According to r2SCAN meta-GGA, a (10-13) slab of trigonal potassium aluminum molybdate (P-3m1) has a surface energy of 0.4 J/m2. According to r2SCAN+rVV10, cubic silicon diphosphide has a cohesive energy of 4.14 eV per atom. According to r2SCAN+rVV10, trigonal KHgPaCl<sub>6</sub> (P-31c) has a formation energy of -1.9 eV/atom. At the the RPA on formation and cohesion (on r2SCAN's orbitals) level, Ti4AlSi7 (I-4m2) shows a cohesive energy by the RPA of 4.89 eV per atom. At the r2SCAN meta-GGA level, berthierite (FeSb<sub>2</sub>S<sub>4</sub>) shows a formation energy of -0.3 eV/atom. Experiment gives FeSb2S4 (Pnma) a formation enthalpy of -256.2 kJ/mol (298.15 K, critical compilation of equilibrium and calorimetric data). According to PET-MAD-S 1.6+D3(BJ) (machine-learned potential), rhombohedral InGaO<sub>3</sub> (R32) has a mean lattice thermal conductivity at 300 K of 10.36 W/(m K), a lattice thermal conductivity across the c axis at 300 K of 10.62 W/(m K), a lattice thermal conductivity along the c axis at 300 K of 9.857 W/(m K) and a mean lattice thermal conductivity at 300 K with a single isotope of each element of 10.39 W/(m K). According to r2SCAN meta-GGA, tetragonal Sr<sub>4</sub>BiAsO (I4mm) has a refractive indices for light polarised (across c) of 2.740 and a refractive indices for light polarised (along c) of 2.653. According to r2SCAN+rVV10, InAl2Cl8 (C2/m) has an energy above hull of 102 meV/atom, a cohesive energy of 3.49 eV/atom and a density of 2.48 g/cm³. According to DD-RSH-CAM, Hf on Li's site in ferroelectric LiTaO3 (R3c) has a zero phonon line (hole capture at charge +2) of 5.81 eV, a relaxation energy (hole capture at charge +2) of 0.82 eV, a mean phonon energy (hole capture at charge +2) of 97 meV, a lower bound on the Huang Rhys factor (hole capture at charge +2) of 8.5, a classical barrier to nonradiative capture (hole capture at charge +2) of 7.55 eV and an emission peak if radiative (hole capture at charge +2) of 4.99 eV. According to r2SCAN meta-GGA, monoclinic Pd<sub>8</sub>Ge<sub>2</sub>Bi (C2/m) has a volume of 16 Å³/atom. According to r2SCAN+U, Li2CoP2O7 (C2/c) has an energy above hull of 25 meV/atom and a density of 2.74 g/cm³. At the r2SCAN+U level, CuCr2WO8 (Cmmm) shows a colour CIELAB (L*) of 51, a colour CIELAB (a*) of 6, a colour CIELAB (b*) of -4 and a colour CIELAB (C*) of 7.